First-principles data

1. ordered Hf0.5Zr0.5O2 (Pc), (V_O + Ga_Hf) complex, an ordered alloy: PBE0 transition level above valence band (+2/+1) 0.89 eV, transition level above valence band (+1/-1) 4.11 eV, transition level above valence band (-1/-2) 5.51 eV, transition level above valence band (-2/-3) 5.57 eV
2. ordered Mg0.75Zn0.25O (P4/mmm): r2SCAN elastic constant (C11) 343 GPa, elastic constant (C12) 63.0 GPa, elastic constant (C13) 112 GPa, elastic constant (C33) 299 GPa, elastic constant (C44) 138 GPa, elastic constant (C66) 91.7 GPa
3. InSe3 (P1), point defect F_Se, site 1a at 0.56 0.9 0.86: r2SCAN+rVV10 with HSE06 band edges emission width at 300 K (hole capture at charge 0) 0.35 eV
4. CoCu5 (P2/m), on the lattice of AlCu5: PBEsol longitudinal speed of sound in a polycrystal 4.722 km/s, transverse speed of sound in a polycrystal 2.378 km/s, elastic Debye temperature 348.5 K
5. Mg5Ni3O8 (R-3m), neutral point defect V_O (next to 3 Mg and 3 Ni), 32-atom cell: r2SCAN mean outward shift of the defect site's first shell of neighbours -0.018 Å, largest shift of a host atom 0.093 Å
6. ThO2 (Fm-3m): HSE06 computed least direct gap 6.23 eV, computed band gap with spin-orbit coupling 6.11 eV, density 10.09 g/cm³, energy above competing phases -356 meV/atom; vs expt.: band gap 5.4 eV (fluorite (cubic), single crystal, spectroscopic ellipsometry), band gap 5.75 eV, density 9.991 g/cm³ (cubic, single crystal, 298 K)
7. SrSi (R-3m): PBEsol density of states within about 0.2 eV of the Fermi level 0.637 states/eV per atom, mean Fermi velocity 4.961 10⁵ m/s, Drude plasma energy (mean over directions) 4.362 eV, Drude plasma energy (in the basal plane) 5.199 eV, resistivity times mean free path, ρλ (mean over directions) 15.61 10⁻¹⁶ Ω m², resistivity times mean free path, ρλ (in the basal plane) 11.15 10⁻¹⁶ Ω m²
8. K3SbO4 (P2/c): r2SCAN+rVV10 net magnetic moment 0.00 μB/atom
9. RbLiWS4 (P21/m): r2SCAN + spin-orbit coupling r2SCAN gap with the coupling 1.81 eV
10. Mg3Nb6O11 (P-3m1): G0W0@r2SCAN (with r2SCAN's spin-orbit coupling added) computed least direct gap by G0W0 with spin-orbit coupling 1.66 eV, computed excess of the least direct gap over the band gap by G0W0 with spin-orbit coupling 0.47 eV
11. film of BP(100) on cubic GaN(100), fit 2: r2SCAN+rVV10 with HSE06 band edges valence offset (film less substrate) 2.00 eV
12. WIr8 (I4/mmm): HSE06 computed band gap 0.00 eV
13. Na2TeBr6 (R-3): r2SCAN+rVV10 rms displacement at 298 K (Na, c) 0.250 Å, rms displacement at 298 K (Na, perpendicular to c) 0.168 Å, rms displacement at 298 K (Te, c) 0.146 Å, rms displacement at 298 K (Te, perpendicular to c) 0.139 Å, rms displacement at 298 K (Br, c) 0.169 Å, rms displacement at 298 K (Br, perpendicular to c) 0.174 Å
14. EuTc2O8 (P-3m1): r2SCAN+rVV10 magnetisation 0.47 T, spin polarisation at Fermi level 96 %
15. zincite (ZnO), (Si_Zn + Ga_Zn) complex: r2SCAN lowest energy found relative to the nearest pair (charge +3, 4.56 Å apart) -0.42 eV
16. Ca2MgBiSb (Cmc21), at 300 K: r2SCAN+rVV10 cubic forces at classical thermal displacements percent of harmonic 18, four phonon percent of heat carrying phonons scattering 18, tunnelling percent of conductivity 9